| crystal | space group | case | method | remark | result | measured |
|---|---|---|---|---|---|---|
| alpha-bismuth | - | - | vdW-DF2 | - | volume 42.2 Å³/atom | volume 35.38 Å³/atom (diffraction) |
| NiNa2RbO2 | I4/mmm | - | r2SCAN + spin-orbit coupling | - | orbital moments (spins along b, Ni) 0.040 μB; orbital moments (spins along a, Ni) 0.053 μB | - |
| lithium hexafluorogermanate | P321 | at T = 300 K | r2SCAN | - | cubic forces at classical thermal displacements percent of harmonic 17; four phonon percent of heat carrying phonons scattering 12; tunnelling percent of conductivity 28 | - |
| monoclinic silicon pyrophosphate | P2_1/c | - | r2SCAN | - | electron Frohlich coupling 1.80; electron polaron binding 201 meV; electron polaron mass 0.75 m_e; mean longitudinal polar phonon 108 meV | - |
| Na3Li2TcO6 | C2/m | - | r2SCAN | - | electron mass (along b) 2.0 m_e; electron mass (at 2° from a) 2.0 m_e; electron mass (at 2° from the normal to the ab plane) 2.7 m_e | - |
| VRbP2O8 | C2/m | - | AM05 | - | volume 14.8 Å³/atom | VRbP2O8 (P21/c): volume 14.31 Å³/atom (diffraction) |
| Zn4NiBa | Immm | - | r2SCAN | - | mean Bader basin volume (Ba) 30.1 Å³; mean Bader basin volume (Ni) 12.9 Å³; mean Bader basin volume (Zn) 20.5 Å³ | - |
| rubidium barium phosphate | Pnma | - | r2SCAN | - | rms displacement at 298 K (Rb, a) 0.121 Å; rms displacement at 298 K (Rb, b) 0.101 Å; rms displacement at 298 K (Rb, c) 0.109 Å; rms displacement at 298 K (Ba, a) 0.084 Å; rms displacement at 298 K (Ba, b) 0.104 Å; rms displacement at 298 K (Ba, c) 0.092 Å | - |
| SnZnTeO6 | P-31c | - | r2SCAN | - | energy above hull 47 meV/atom; cohesive energy 4.10 eV/atom; density 6.74 g/cm³; formation energy with spin-orbit coupling -1.418 eV/atom | - |
| perovskite strontium hafnium sulfide | - | - | HSE06 | - | calculated least direct gap 2.32 eV | - |
| Mo2Cs3N5 | R-3c | temperature: 300 | r2SCAN | - | lattice thermal conductivity along c at 300 K by the Boltzmann equation in r2SCAN 1.23 W/(m K) | - |
| half-Heusler BiRhZr | - | - | r2SCAN + spin-orbit coupling | The undoped crystal's own electrons and holes change the coefficient by 10 μV/K or more up to 10¹⁸ per cm³ at 900 K, and the second set's often at heavier doping and lower temperature too. Those values hang on the gap, and on giving electrons and holes the same relaxation time. HSE06 gives these bands a gap of 1.25 eV | undoped Seebeck coefficient with scattering by density of states (600 K) 774 μV/K; undoped Seebeck coefficient with scattering by density of states (900 K) 490 μV/K | - |